Formula & Space group & System & Method & Remark & Result & observed \\
\hline
TiMo3B8 & P6/mmm, no. 191 & - & r²SCAN & - & G 176 GPa; Young modulus 442 GPa & - \\
ordered Zr0.5Ti0.5Zn3 & P-6m2, no. 187 & - & r²SCAN & metallic, and in good metals electrons carry most of the heat & B/G 3.15; speed of sound (longitudinal) 4.71 km/s; speed of sound (transverse waves) 2.22 km/s; average sound velocity 2.50 km/s; Debye temperature θD 300 K; κph,min 0.83 W/m-K & - \\
MnInZrS3 & Cmcm, no. 63 & - & r²SCAN & - & D(EF) 0.27 per eV per atom & - \\
NaScS2 & P6_3/mmc, no. 194 & - & PBEsol & - & bulk modulus B 56 GPa & - \\
3R-Lu2CCl2 & - & - & r2SCAN + SOC & The undoped crystal's own electrons and holes change the coefficient by 10 μV/K or more up to 10¹⁹ per cm³ at 900 K, and the second set's often at heavier doping and lower temperature too. Those values hang on the gap, and on giving electrons and holes the same relaxation time. r2SCAN usually makes a gap too narrow. HSE06 gives these bands a gap of 1.68 eV & undoped Seebeck coefficient at 600 K -683 μV/K; undoped Seebeck coefficient at 900 K -447 μV/K & - \\
Y3AuGa3 & C2/m, no. 12 & - & r²SCAN & - & L* value 74; CIELAB a* 0.00; b* 7; C* 7 & - \\
CaPb2SnTe4 & P4/mmm, no. 123 & - & optB88-vdW & - & mh* (harmonic average over directions) 0.149 mₑ & - \\
La2Co3Al9 & C2/c, no. 15 & - & r²SCAN & - & D(EF) 0.50 per eV per atom & - \\
Ti2MnNiSi2 & Pmn2_1, no. 31 & double counting: fixed, bands: pbesol, kelvin: 600 & PBEsol+DMFT at 600 K with a fixed double counting & - & magnetic-ion character at the poorer band edge in DMFT, set to 0 if gapless or if a wide band determines the gap 0.00 % & - \\
Ba2ScAg3Sb4 & P-4m2, no. 115 & - & r2SCAN+rVV10 & - & ωp 3.58 eV; root mean square (RMS) electron velocity on the Fermi surface 5.48 ×10⁵ m/s; interconnect figure of merit ρλ 29.5 ×10⁻¹⁶ Ω m²; min. plasma freq. 0.87 eV; maximum plasma energy ħω_p 4.34 eV; figure of merit ρλ along the optimal transport axis 21.1 ×10⁻¹⁶ Ω m² & - \\
AgPdSnS4 & Imma, no. 74 & - & HSE06 & - & largest sphere-integrated Pd moment magnitude 0.42 μ_B; largest sphere-integrated S moment magnitude 0.14 μ_B & - \\
AgInSe0.5S1.5 & I-42d, no. 122 & configurationally random alloy & r2SCAN+rVV10 & - & formation energy per atom -0.54 eV/atom & - \\
hexagonal ZnTe & P6_3mc, no. 186 & -2% [11-20] uniaxial strain & PET-OMAD-S+D3(BJ) (machine-learned potential) & - & volume per atom 26.7 Å^3/atom & unstrained ZnTe (P63mc): volume 27.59 Å³/atom (diffraction) \\
Co3Fe4(PO4)6 & P-1, no. 2 & - & r2SCAN+U & - & bulk modulus B 124 GPa & - \\
Zr2Ni2GeSb & I-42d & (110) surface, 4.2 Å film & PBEsol+DMFT & - & largest persistent d-electron local moment in the paramagnet 0.046 μ_B; largest instantaneous d-shell magnetic moment 1.013 μ_B; quasiparticle mass enhancement 1/Z 1.042 & - \\
L12 ScAl3 & Pm-3m, no. 221 & - & PBEsol, Reuss's bound at 300 K, on the crystal relaxed again in that & - & bulk modulus B 87 GPa & bulk modulus 91.5 GPa (L12 ordered cubic, 298 K) \\
Ca3YSn12 & P4/mmm, no. 123 & - & r²SCAN & - & shortest Sn–Sn distance 3.32 Å; distance between the nearest yttrium and tin atoms 3.32 Å; distance between the nearest calcium and tin atoms 3.33 Å & - \\
Mg9InSn2 & P4/mmm, no. 123 & same cell size and shape as Mg9InGa2 & SG4 & - & density of electronic states g(E) within roughly 0.4 eV on either side of the Fermi level 0.372 states/eV per atom & - \\
LaMgAg & P-62m & - & r²SCAN & - & L* value 82; b* 5; C* 5 & - \\
amorphous Hf54Si25Al21 oxynitride with 30% N & - & - & r2SCAN+rVV10 & a learned potential made the glass; this method failed its lab check; its conductivities tend to be low & kAF (T = 600 K) 0.923 W/m-K & - \\
Zn4Te3Se & Cm & - & PBEsol & - & ρ 4.779 g/cm³; avg. NN distance rNN 2.529 Å; unit-cell parameter a 15.14 Å; b lattice parameter 4.212 Å; c 10.73 Å; interaxial angle β in the conventional cell 132.7 ° & - \\
ZrFeCoSi2 & I-4m2, no. 119 & - & r²SCAN & - & formation energy per atom -0.63 eV/atom & - \\
Sr4ZrPb3O12 & P-1, no. 2 & +1.6% (010) biaxial strain & r²SCAN & - & total (electronic + ionic) dielectric constant 28.8 & - \\
Pd6CoAl2 & Fmmm, no. 69 & - & OFR2 & - & magnetic moment per atom 0.27 μ_B/atom & - \\
orthorhombic MgB7(010) with a cubic BaO(100) overlayer & - & - & r2SCAN+rVV10 & - & W_sep 1.29 J/m^2; shortest distance across the interface 1.88 Å; interfacial dipole -1.92 eV & - \\
Li6Ho(BO3)3 & P21/c & Li on Ho's site & r2SCAN with HSE06 band edges & further charges may be stable; 4f levels left out & double acceptor level (−1/−2) above Ev 2.60 eV; double acceptor level (−1/−2) below Ec 3.99 eV & - \\
NaInZrBr6 & P-31c, no. 163 & - & r2SCAN+rVV10 & - & distance between the nearest zirconium and bromine atoms 2.64 Å; distance between the nearest sodium and bromine atoms 2.91 Å; distance between the nearest indium and bromine atoms 3.20 Å & - \\
MnOs2O6 & C2/m & - & HSE06 & - & calculated energy band gap 0.00 eV & - \\
γ-BiB3O6 & P21/c & - & GW (G0W0 from r2SCAN) & - & calculated energy band gap 5.75 eV & BiB3O6 (C2): band gap 4.55 eV (single crystal) \\
SmAu3Al7 & R-3c & - & r²SCAN & - & L* value 81; CIELAB a* 0.00; b* 1; C* 1 & - \\
orthorhombic ZnSiN2(010) with a fcc Cu(100) overlayer & - & - & r2SCAN+rVV10 & - & shortest distance across the interface 2.01 Å; interfacial dipole -0.198 eV & - \\
BaGaSn & P3m1, no. 156 & - & r²SCAN & - & reflectance at a wavelength of 450 nm 42 %; reflectance at a wavelength of 550 nm 37 %; reflectance at a wavelength of 633 nm 49 %; reflectance at a wavelength of 650 nm 49 % & - \\